Calculated properties

Ca2MgNi3N3 in P42/mmc by GGA-PBEsol -> mean linear thermal expansion coefficient at room temperature (full QHA, PBEsol) 9.1 ppm/°C, proportion of the positive thermal expansion contribution cancelled by negative-Grüneisen phonons at room temperature in PBEsol 0.0 %
skutterudite Sn₃Ir₂Se₃, temperature: 300 by self-consistent phonons (a learned potential corrected by r²SCAN, on DFT's structure as the potential relaxed it when warm) -> lowest static phonon frequency in the supercell at room temperature (SCPH, r2SCAN-corrected potential) 41 cm⁻¹, static ω of the softest cell-doubling phonon (T = 300 K, SCPH, r²SCAN-corrected ML potential) 41 cm⁻¹, static frequency of the lowest Γ-point optical phonon at room temperature from SCPH with an r2SCAN-corrected potential 57 cm⁻¹, degree of anharmonicity at room temperature (SCPH, machine-learned potential corrected to r2SCAN) 0.16, SCPH volume V at room temperature with an interatomic potential corrected to the r2SCAN level 23.11 Å³ per atom, SCPH lattice vibrational free energy at room temperature (r2SCAN-corrected machine-learned force field) -26.8 meV atom⁻¹
SrTaN₂ in R-3m by PBEsol, at 300 K with vibrations -> finite-temperature volume V at room temperature (DFT-PBEsol, vibrations included) 13.06 Å³ per atom
Sr2BN2Cl in Pnma by r²SCAN+rVV10 -> V/N 19.7 Å³ per atom; vs experiment: volume = 19.73 Å³/atom (diffraction)
HgC2O2F3 in P-1 by r²SCAN+rVV10 -> magnetic moment per atom 0.00 μ_B/atom
rock-salt TlBr in Fm-3m by r²SCAN+rVV10 -> crystal density 6.56 g/cc, energy relative to the most stable decomposition products 33 meV atom⁻¹, cohesive energy of the solid 2.84 eV per atom; vs experiment: TlBr (Pm-3m): density = 7.462 g/cm³, cohesive energy = 2.4 eV per atom
B1 sodium hydride by PBE0@PBE -> calculated minimum direct band gap 6.515 eV
Mg₃Pt in P6₃/mmc by r²SCAN -> crystal density 5.88 g/cc, energy relative to the most stable decomposition products 17 meV atom⁻¹, cohesive energy of the solid 3.31 eV per atom, DOS at the Fermi level 0.48 per eV per atom